Simulation summary

compound, symmetry, functional, result, experiment
AsB4P2Sb, "P-4m2, #115", PET-OMAD-S (machine-learned potential), frequency of the lowest Γ-point optical mode (negative values denote imaginary frequencies) 118.9 1/cm; average linear CTE at 300 K 3.442 10⁻⁶/K; CTE perpendicular to c at 300 K 4.392 10⁻⁶/K; linear thermal expansion coefficient parallel to the c axis at 300 K 1.544 10⁻⁶/K; average Grüneisen parameter at 300 K 0.692; Cp (300 K) 134.24 J/(mol K), -
L12 Pt3Zn, "Pm-3m, #221", r2SCAN meta-GGA, vib. entropy (50 K) 22.8 J/(mol K); vib. entropy (100 K) 64.8 J/(mol K); vib. entropy (200 K) 124.4 J/(mol K); vib. entropy (298 K) 162.4 J/(mol K); vib. entropy (600 K) 231.2 J/(mol K); vib. entropy (1000 K) 281.6 J/(mol K), -
MnRuAs4, P2/m, PBEsol+DMFT, Sommerfeld coefficient γ 33.192 mJ/(mol K²), -
wurtzite GaN, P63mc, PET-OMAD-S (machine-learned potential), S at 298.15 K 33.80 J/(mol K), "standard entropy = 36.5 J/(mol K) (powder, 298 K, heat-capacity calorimetry)"